r2SCAN, harmonic, at constant volume run on CaNi₅ [P6/mmm] finished: harmonic heat capacity at 298 K by r2SCAN = 139.2 J/(mol K)
DFT-r2SCAN run on Ni₃Rh₂ [I4/mmm] finished: energy above hull = 31 meV/atom, cohesive energy = 4.94 eV/atom, states at Fermi level = 0.91 per eV per atom, unenhanced Sommerfeld coefficient = 10.70 mJ/(mol K²), density = 10.48 g/cm³
DFT-r2SCAN run on Sn(SeO₃)₂ [P2₁/c] finished: vibrational entropy (50 K) = 21.6 J/(mol K), vibrational entropy (100 K) = 61.2 J/(mol K), vibrational entropy (200 K) = 135.0 J/(mol K), vibrational entropy (298 K) = 196.2 J/(mol K), vibrational entropy (600 K) = 327.6 J/(mol K), vibrational entropy (1000 K) = 435.6 J/(mol K)
DFT-r2SCAN run on CaMg₂Au₄Al [R3̄m] finished: energy above hull = 79 meV/atom, cohesive energy = 3.45 eV/atom, states at Fermi level = 0.34 per eV per atom, unenhanced Sommerfeld coefficient = 6.32 mJ/(mol K²), density = 9.77 g/cm³, formation energy with spin-orbit coupling = -0.611 eV/atom
r2SCAN, harmonic, at constant volume run on CuCd₂GaSe₄ [I4̄2m] finished: harmonic heat capacity at 298 K by r2SCAN = 191.2 J/(mol K)
DFT-r2SCAN run on Y2PdAl6Si4 [R-3m] finished: energy above hull = 0.0 meV/atom, cohesive energy = 4.54 eV/atom, states at Fermi level = 0.22 per eV per atom, unenhanced Sommerfeld coefficient = 6.6 mJ/(mol K²), density = 3.67 g/cm³
DFT-r2SCAN run on Mg3IrO6 [R-3] finished: vibrational entropy (50 K) = 7 J/(mol K), vibrational entropy (100 K) = 31 J/(mol K), vibrational entropy (200 K) = 101 J/(mol K), vibrational entropy (298 K) = 167 J/(mol K), vibrational entropy (600 K) = 315 J/(mol K), vibrational entropy (1000 K) = 436 J/(mol K)
DFT-r2SCAN run on ZrS₂ [Fd3̄m] finished: vibrational entropy (50 K) = 8.1 J/(mol K), vibrational entropy (100 K) = 25.5 J/(mol K), vibrational entropy (200 K) = 60.0 J/(mol K), vibrational entropy (298 K) = 85.8 J/(mol K), vibrational entropy (600 K) = 135.3 J/(mol K), vibrational entropy (1000 K) = 172.8 J/(mol K); vs observed: ZrS2 (P-3m1): standard entropy = 18.7 cal/(mol K) (298 K)
DFT-r2SCAN run on rocksalt TiC [Fm3̄m] finished: volume at 300 K = 10.23 Å³/atom, density at 300 K = 4.86 g/cm³, static bulk modulus = 262 GPa, bulk modulus at 0 K = 256 GPa, bulk modulus at 300 K = 254 GPa, heat capacity at constant pressure at 300 K = 34.6 J/(mol K); vs observed: volume = 10.13 Å³/atom (diffraction), density = 4.94 g/cm³ (theoretical density), bulk modulus = 240 GPa, heat capacity = 8.08 cal/(mol K) (298.15 K, low-temperature calorimetry)
PBEsol+DMFT run on BaPdP(112̄0) surface [P6̄m2], 4.2 Å thick layer finished: electronic heat capacity coefficient γ = 5.715 mJ/(mol K²)
r2SCAN+rVV10 run on In₅I₅Cl [C2/m] finished: energy above hull = 106 meV/atom, cohesive energy = 2.52 eV/atom, states at Fermi level = 0.25 per eV per atom, unenhanced Sommerfeld coefficient = 6.6 mJ/(mol K²), density = 4.88 g/cm³, formation energy with spin-orbit coupling = -0.524 eV/atom
DFT-r2SCAN run on La₂Fe₂Ga [Immm] finished: energy above hull = 218 meV/atom, cohesive energy = 4.09 eV/atom, states at Fermi level = 0.72 per eV per atom, unenhanced Sommerfeld coefficient = 8.55 mJ/(mol K²), density = 6.84 g/cm³
DFT-r2SCAN run on Ge₂P₂S₆ [P2₁/c] finished: isochoric heat capacity (50 K) = 65 J/(mol K), isochoric heat capacity (100 K) = 126 J/(mol K), isochoric heat capacity (200 K) = 188 J/(mol K), isochoric heat capacity (298 K) = 215 J/(mol K), isochoric heat capacity (600 K) = 239 J/(mol K), isochoric heat capacity (1000 K) = 246 J/(mol K)
PBEsol+DMFT run on Ga₄NbSe₈ [C2/m] finished: electronic heat capacity coefficient γ = 15.02 mJ/(mol K²)
PBEsol+DMFT at 600 K with U = 7.7 eV and a fixed double counting, paramagnetic run on gamma-Ni, u: 7.7, double counting: fixed, bands: pbesol, kelvin: 600 finished: paramagnet's gap by DMFT = 0.0 eV, mass enhancement by DMFT = 2.05, electronic heat capacity coefficient γ by DMFT, per formula unit = 20.3 mJ/(mol K²), paramagnet's largest lasting local moment along one axis by DMFT = 0.30 μB, largest instantaneous local moment along one axis by DMFT = 1.04 μB; vs observed: Ni (Fm-3m): band gap = 0 eV (a metal, no gap); Ni (fcc, Fm-3m): Sommerfeld coefficient = 7.1 mJ/(mol K²)
DFT-PBEsol run on ZrSi [Fm-3m] finished: mean linear thermal expansion coefficient at 300 K = 6.875 10⁻⁶/K, mean Grüneisen parameter at 300 K = 1.298, heat capacity at constant pressure at 300 K = 44.62 J/(mol K), entropy at 298.15 K = 50.14 J/(mol K); vs observed: ZrSi (phase not stated): linear thermal expansion coefficient = 8.3 10⁻⁶/K